{"compound": "Rb2Zr3OF12", "space_group": "R-3m, #166", "method": "r²SCAN", "V/N [Å3/atom]": 14.3, "measured": "volume 14.16 Å³/atom (diffraction)"}
{"compound": "4H hexagonal perovskite barium rhodate", "method": "GGA-PBEsol", "V/N [Å3/atom]": 13.4, "measured": "volume 13.78 Å³/atom (diffraction)"}
{"compound": "CoSbF6", "space_group": "P-1", "method": "r2SCAN+U+rVV10", "V/N [Å3/atom]": 14.1}
{"compound": "scandium monobismuthide", "space_group": "Pm-3m, #221", "method": "rMS-RPBEl", "V/N [Å3/atom]": 25.8}
{"compound": "ordered NiGe0.4Si0.6", "space_group": "P2/m, #10", "system": "pressure: 4.5 GPa", "method": "PET-OMat-S (machine-learned potential)", "V/N [Å3/atom]": 12.0}
{"compound": "Pb0.622Sn0.378Se", "space_group": "Fm-3m, #225", "system": "random alloy", "method": "r2SCAN+rVV10", "V/N [Å3/atom]": 28.2}
{"compound": "Zr4Al5B3", "space_group": "P-6m2, #187", "method": "HSE12s", "V/N [Å3/atom]": 15.1}
{"compound": "La3Ni", "space_group": "Pnma, #62", "method": "PET-OMat (a learned potential that was trained on PBE), at its own relaxed structure and not DFT's", "V/N [Å3/atom]": 30.1}
{"compound": "NaCr2Te4", "space_group": "P2/m, #10", "method": "r²SCAN", "V/N [Å3/atom]": 28.8}
{"compound": "EuNi4Sb2", "space_group": "I4/mcm, #140", "method": "GGA-PBEsol", "V/N [Å3/atom]": 16.1}
{"compound": "β-magnesium silver antimonide", "system": "+2.25% biaxial strain parallel to (100)", "method": "r²SCAN", "V/N [Å3/atom]": 22.8, "measured": "unstrained MgAgSb (I-4c2): volume 22.27 Å³/atom (diffraction)"}
{"compound": "Hf2TiFe3", "space_group": "P4/mmm, #123", "method": "r²SCAN", "V/N [Å3/atom]": 14.5}
{"compound": "VS3", "space_group": "P2_1/m, #11", "method": "r2SCAN+rVV10", "V/N [Å3/atom]": 17.8}
{"compound": "PtPd7", "space_group": "Cmmm, #65", "system": "+3% strain applied along the [001] axis", "method": "GGA-PBEsol", "V/N [Å3/atom]": 14.7}
{"compound": "Zr2Ta3W", "space_group": "R-3m, #166", "method": "r²SCAN", "V/N [Å3/atom]": 19.8}
{"compound": "ordered Ga0.25Al0.75N", "space_group": "P-4m2, #115", "method": "GGA-PBEsol", "V/N [Å3/atom]": 10.7}